HSE06 gives KZn₂(BO₃)Br₂ (space group R32) a high-frequency relative permittivity of 2.49, a refraction index of 1.58, a double refraction of 0.036, a below-gap reflectance of 0.050 and an electronic contribution to the polarizability of 16.0 Å³ per formula unit.

r2SCAN shifted to the HSE06 gap predicts that KBC₉N₃F₅ (space group P2₁/c) has a long-wavelength limit of the optical refractive index n_∞ of 1.59, a high-frequency relative permittivity of 2.54, a refractive index at a wavelength of 589 nm of 1.62, a double refraction at long wavelengths of 0.172, a Δn at 589 nm of 0.189 and an Abbe number of 32.

r2SCAN+rVV10 shifted to the HSE06 gap gives K₂GaI₅ (space group I4mm) an ordinary refractive index at 589 nm of 2.34 and a n (E ∥ c, λ = 589 nm) of 2.00.

r2SCAN+rVV10 predicts that Fr2SiS4 (space group C2/m) has an average Fr Bader charge of 0.84 e, an average Si Bader charge of 2.68 e and an average S Bader charge of -1.09 e.

In experiments on RuP4 (P-1), the volume is 15.44 Å³/atom (diffraction). CAM-B3LYP predicts that beta-RuP₄ (space group P1̄) has a V/N of 16 Å³/atom.

r2SCAN+U gives CrSO₄ (space group Cmcm) a zz component of the Cr electric-field-gradient tensor in its principal axis system of 8.10 ×10²¹ V/m², an EFG asymmetry (Cr) of 0.17, a magnitude of e²qQ/h at the Cr site of 29.4 MHz, a Cr NQR frequency ν_NQR (highest line) of 14.8 MHz, a zz component of the S electric-field-gradient tensor in its principal axis system of 0.79 ×10²¹ V/m² and an EFG asymmetry (S) of 0.42.

r²SCAN predicts that a (123̄2) slab of W₉C₄ (space group R32) has a specific surface energy of 3.2 J m⁻².

r²SCAN gives Hf₄AuInN₂ (space group P6̄m2) a perceptual lightness L* of 78, a colour parameter a* of 2, a yellowness (b*) of 7 and a C* of 7.

Experimentally, NbCo2 (Fd-3m) has a = 6.773 Å (C15, 298 K). LDA predicts that C15 NbCo₂ has an a-axis lattice constant of 6.589 Å.

r²SCAN gives MnAu₂Ag₆ (space group P1̄) a magnetic moment per atom of 0.5 μB per atom.

HSE06 predicts that the (100) surface of Rb2PdH4 (space group I4/mmm) (6.0 Å film) has a specific surface energy of 0.2 J m⁻².

r²SCAN gives Mn₂GaS₄ (space group Fd3̄m) a Bader volume averaged over Mn sites of 10.5 Å³, a Bader volume averaged over Ga sites of 13.1 Å³ and a Bader volume averaged over S sites of 24.8 Å³.